{"compound": "CdIn4P4Se", "space_group": "R3m, #160", "system": "H interstitial defect, in the growth that favours it most", "method": "r2SCAN+rVV10 with HSE06 band edges", "remark": "further charges may be stable", "formation energy with Fermi level in mid gap [eV]": 1.27}
{"compound": "BaMnF5", "space_group": "P2_12_12_1, #19", "system": "at 300 K", "method": "r2SCAN+U", "median free path (heat carriers) [nm]": 6.3, "median speed (heat carriers) [km/s]": 1.9, "median lifetime (heat carriers) [ps]": 3.0}
{"compound": "BaSrZn2", "space_group": "Pmc21", "method": "r²SCAN", "cohesive energy [eV/atom]": 1.87, "density [g/cm³]": 4.42}
{"compound": "Pu2ClF6", "space_group": "Immm, #71", "method": "r²SCAN", "net magnetic moment [μB/atom]": 1.00}
{"compound": "Al6As5Sb", "space_group": "P3m1, #156", "system": "-1.5% biaxial strain in the (0001) plane", "method": "PBE0-1/3", "calculated smallest direct gap [eV]": 2.770}
{"compound": "YbNi2P2", "space_group": "I4/mmm", "method": "r²SCAN", "colour CIELAB (L*)": 72, "colour CIELAB (a*)": 3, "colour CIELAB (b*)": 5, "colour CIELAB (C*)": 6}
{"compound": "Co(0001) on YPO4(100) (zircon structure)", "method": "r2SCAN+rVV10", "remark": "this method failed a lab check: a work of adhesion's change between two substrates", "work of separation [J/m²]": 0.91, "work of adhesion (at most twice the metal's surface energy) [J/m²]": 0.91, "contact angle [degrees]": 130}
{"compound": "cubic PbS (100)/cubic SrS (100) stack", "method": "r2SCAN+rVV10", "work of separation [J/m²]": 0.930, "shortest distance across [Å]": 2.97, "interface dipole [eV]": 1.11}
{"compound": "La2Pt3PdSn2", "space_group": "P3m1", "system": "neutral La vacancy (8-fold site), 32-atom cell, from the pure elements", "method": "MACE-MPA-0 (machine-learned potential)", "formation energy [eV]": 4.30}
{"compound": "Ge4As7N", "space_group": "R3, #146", "system": "on the lattice of Si4As7N", "method": "HSE06", "density of states within about 0.4 eV of the Fermi level [states/eV per atom]": 0.185}
{"compound": "melt-quenched amorphous zinc indium silicon oxide (Zn0.52In0.33Si0.15O1.315)", "method": "r2SCAN+rVV10", "remark": "a learned potential made the glass", "harmonic heat capacity (500 K) [J/(g K)]": 0.529, "harmonic heat capacity (600 K) [J/(g K)]": 0.547}
{"compound": "ZnGeO3", "space_group": "C2/c, #15", "method": "a hybrid's calculation of manganese's light (HSE06 ΔSCF on r2SCAN+U's structure, scaled to measurement)", "energy of Mn²⁺'s emission [eV]": 1.88}